Compound, Symmetry, System, Theory, Result, measured
NaAu₄Hg, F4̄3m, -, r²SCAN, E_hull (compound itself excluded from the hull) -11 meV/atom; DOS at the Fermi level 0.20 per eV per atom, -
InGaN2, R-3m, "+3% uniaxial strain along [0001], other dimensions held", GGA-PBE, theoretical energy band gap 0.41 eV, "In0.5Ga0.5N (alloy, wurtzite, P63mc): band gap = 1.75 eV (film, 295 K, optical absorption)"
YBeC, P6₃/mmc, -, r²SCAN, density ρ 4.97 g/cc; E_hull (compound itself excluded from the hull) 41 meV/atom; E_coh 5.50 eV/atom; DOS at the Fermi level 0.37 per eV per atom, -
LiMo4S8, R3m, -, r²SCAN, cell volume per atom 18.3 Å^3/atom, -
CaZn₅, P6/mmm, on the lattice of CaCu5, r²SCAN, "average DOS within approximately ±0.2 eV of the Fermi level 0.272 states/eV per atom; Drude plasma energy ħω_p averaged over directions 6.581 eV; ħω_p,ab 6.295 eV; intraband plasma frequency ωp (E ∥ c) 7.117 eV; direction-averaged ρλ 11.27 10⁻¹⁶ Ω m²; basal-plane resistivity scaling figure of merit (ρ0λ) 11.70 10⁻¹⁶ Ω m²", -
CdGa₂O₄, Cmcm, -, r²SCAN, heat of formation -1.79 eV/atom, CdGa2O4 (Fd-3m): formation enthalpy = -324.1 kcal/mol (298 K)
"GaAs containing 10^19.4 Zn atoms/cm³, grown at 900 °C and anion richness 0.8 (0 = anion-poor, 1 = anion-rich)", -, -, r²SCAN, log₁₀ of the hole density in cm⁻³ 19.40; acceptor energy level 0.0222 eV; log₁₀(solubility/cm⁻³) 20.64; thermodynamic supersaturation -0.680 eV, -
Y₂Pt₃Si, P1̄, no spin, r²SCAN, heat of formation -1.26 eV/atom, -
PuPt₃, Pm3̄m, -, GGA-PBE, cell volume per atom 18.0 Å^3/atom, volume = 17.29 Å³/atom (diffraction)
Tl₂Ag₂SnTe₄, P2/c, -, r²SCAN+rVV10, density ρ 7.29 g/cc; E_coh 2.93 eV/atom, -
Hf₂CP, P3̄m1, -, r²SCAN, heat of formation -1.04 eV/atom, -
Sc₄Ti₄V₃Ir₅, P4̄3m, -, GGA-PBE, maximum atomic magnetic moment μ_max 1.98 Bohr magnetons; μ0M 0.00 T; modulus of the electron spin polarization P(EF) 0.0 %; energetic preference for ferromagnetism over the lowest-lying alternative ordering -32 meV per magnetic atom, -